{"compound": "Bi3ScSe6", "space_group": "No. 11", "method": "r²SCAN and r²SCAN+rVV10", "static dielectric constant κ": 47.5}
{"compound": "HfN4TiZr2", "space_group": "No. 139", "method": "rev-vdW-DF2", "remark": "doubtful: it includes the strain energy of another functional's geometry", "ΔEf [eV/atom]": -2.01}
{"compound": "Hf3Rh", "space_group": "Pm-3n", "method": "DFT (PBEsol)", "remark": "without LO-TO splitting", "highest Γ-point phonon frequency [cm⁻¹]": 212}
{"compound": "MnAlSi", "space_group": "Pnma", "method": "r²SCAN shifted to the HSE06 gap", "calculated absorption onset relative to the band gap [eV]": 0.50, "direct absorption onset at α = 10 μm⁻¹ [eV]": 2.71, "direct optical absorption coefficient α at λ = 589 nm [per μm]": 0.00, "ideal solar cell efficiency η (thickness L = 0.5 μm, direct absorption) [%]": 11.1}
{"compound": "tetragonal Ge2LaPt2", "method": "DFT (r2SCAN)", "closest Pt–Ge contact distance [Å]": 2.50, "closest La–Ge contact distance [Å]": 3.29}
{"compound": "Al4Ni5Si", "space_group": "No. 123", "method": "SevenNet-0 (machine-learned potential)", "min. optical phonon freq. at Γ (imag. as negative) [cm⁻¹]": 72.65}
{"compound": "MnSe3Zr", "space_group": "No. 11", "system": "at 300 kelvin", "method": "r²SCAN+rVV10", "lattice thermal conductivity κL [W m⁻¹ K⁻¹]": 1.8, "lattice thermal conductivity without isotope scattering [W m⁻¹ K⁻¹]": 1.8, "phonon thermal conductivity for a grain size of 100 nm [W m⁻¹ K⁻¹]": 1.4, "phononic thermal diffusivity [mm²/s]": 1.0, "isochoric heat capacity per unit volume [MJ/(m³ K)]": 1.70, "heat-capacity-weighted anharmonic linewidth (% of frequency)": 2.9}
{"compound": "Au4CuSi3Sr2", "space_group": "No. 115", "system": "v_Au⁰ (site 2 of 3), periodic cell with 30 atoms", "method": "DFT (r2SCAN)", "electronic DOS in a window of about ±0.4 eV centered on the Fermi energy [states/eV per atom]": 0.356}
{"compound": "Ag2AlBS4", "space_group": "No. 82", "system": "n-type conduction", "method": "r²SCAN+SOC", "thermopower at 600 K for a doping level of 1e+18 cm⁻³ [uV/K]": -437, "thermopower at 600 K for a doping level of 1e+19 cm⁻³ [uV/K]": -250, "thermopower at 600 K for a doping level of 1e+20 cm⁻³ [uV/K]": -121}
{"compound": "InCrO3", "space_group": "R-3", "system": "at 600 K", "method": "r²SCAN+U", "wavenumber below which modes carry 50% of the heat in a polycrystal with 100 nm grains [cm⁻¹]": 88, "wavenumber below which modes carry 90% of the heat in a polycrystal with 100 nm grains [cm⁻¹]": 251}
{"compound": "SrNiS3", "space_group": "P63/mmc", "method": "DFT (PBEsol)", "remark": "doubtful: the cell is unstable against strain in DFT", "elastic stiffness c11 [GPa]": 60.36, "elastic stiffness c12 [GPa]": 44.09, "elastic stiffness c13 [GPa]": 39.85, "elastic stiffness c33 [GPa]": 71.58, "elastic stiffness c44 [GPa]": -21.39}
{"compound": "IrS2", "space_group": "No. 136", "method": "hybrid DFT (HSE06)", "cell volume per atom [Å³ per atom]": 17.3, "observed": "IrS2 (Pnma): volume = 16.54 Å³/atom (diffraction)"}
{"compound": "Li2SeO4·H2O", "space_group": "No. 4", "method": "DFT (r2SCAN)", "vib. free energy (50 K) [meV atom⁻¹]": 124, "vib. free energy (100 K) [meV atom⁻¹]": 123, "vib. free energy (200 K) [meV atom⁻¹]": 115, "vib. free energy (298 K) [meV atom⁻¹]": 100, "vib. free energy (600 K) [meV atom⁻¹]": 26, "vib. free energy (1000 K) [meV atom⁻¹]": -120}
{"compound": "amorphous Co71B24Mo5", "method": "DFT (r2SCAN)", "remark": "a learned potential made the glass; this method failed its lab check", "lattice thermal conductivity κL at room temperature [W m⁻¹ K⁻¹]": 0.88}
{"compound": "Ca4FeO24Si8Zn3", "space_group": "No. 1", "method": "r²SCAN+U", "elastic shear modulus [GPa]": 56.0, "Young's modulus (Y) [GPa]": 145, "Poisson ratio": 0.29, "D_calc [g/cc]": 3.80, "bulk modulus [GPa]": 112, "universal anisotropic index": 0.69}
{"compound": "Sr6Sb2AsSe", "space_group": "P21/c", "method": "r²SCAN+rVV10", "magnetization [T]": 0.031, "spin polarization P at the Fermi energy [%]": 95}
{"compound": "GeAt4O12", "space_group": "P-1", "system": "N on O's site, site 2i at 0.19 0.04 0.19", "method": "hybrid DFT (HSE06)", "remark": "further charges may be stable", "charge-state transition level (+3/+2) referenced to the VBM [eV]": 1.17, "charge-state transition level (+3/+2) under the CBM [eV]": 2.13, "charge-state transition level (+2/-1) referenced to the VBM [eV]": 1.33, "charge-state transition level (+2/-1) under the CBM [eV]": 1.97}
{"compound": "baddeleyite-type HfO2", "system": "Al_Hf-N_O associate", "method": "hybrid DFT (HSE06)", "binding energy (positive if bound) for Fermi level in the middle of the gap [eV]": -0.32, "binding energy (positive if bound) for Fermi level at the conduction band minimum [eV]": -0.32, "binding energy (positive if bound) for neutral pair from neutral constituents [eV]": 1.94}
{"compound": "Ba4CoRe2O12", "space_group": "R-3m", "system": "at 300 K", "method": "r²SCAN+U", "lattice thermal conductivity κL [W m⁻¹ K⁻¹]": 3.1, "lattice thermal conductivity without isotope scattering [W m⁻¹ K⁻¹]": 3.1, "phonon thermal conductivity for a grain size of 100 nm [W m⁻¹ K⁻¹]": 2.5, "phononic thermal diffusivity [mm²/s]": 1.3, "isochoric heat capacity per unit volume [MJ/(m³ K)]": 2.40, "heat-capacity-weighted anharmonic linewidth (% of frequency)": 2.1}
{"compound": "HfB2(10-11) [P6/mmm] on top of KHgF3(110) [Pm-3m]", "method": "r²SCAN+rVV10", "shortest interatomic distance across the interface [Å]": 1.98, "interface dipole [eV]": -0.18}
{"compound": "NNaSn", "space_group": "No. 186", "system": "at 600 kelvin", "method": "r²SCAN+rVV10", "median heat-carrier MFP [nm]": 20, "thermal-conductivity-weighted median phonon group velocity [km/s]": 2.8, "thermal-conductivity-weighted median phonon lifetime [ps]": 6.1}
{"compound": "LiSe3ThTl", "space_group": "No. 63", "method": "r²SCAN+rVV10 shifted to the HSE06 gap", "refractive index in the long-wavelength limit": 2.62, "electronic part of the relative permittivity (εel)": 6.86, "refractive index at 589 nm": 2.85, "long-wavelength Δn": 0.134, "double refraction for 589 nm light": 0.174, "Abbe's number": 8.7}
{"compound": "Mn2SiTi", "space_group": "No. 225", "method": "DFT (r2SCAN)", "colour parameter L*": 78, "CIE 1976 a* coordinate": 1, "b* (CIELAB color)": 1, "C*": 1}
{"compound": "AuY3", "space_group": "No. 62", "method": "DFT (r2SCAN)", "elastic shear modulus [GPa]": 21, "Young's modulus (Y) [GPa]": 56}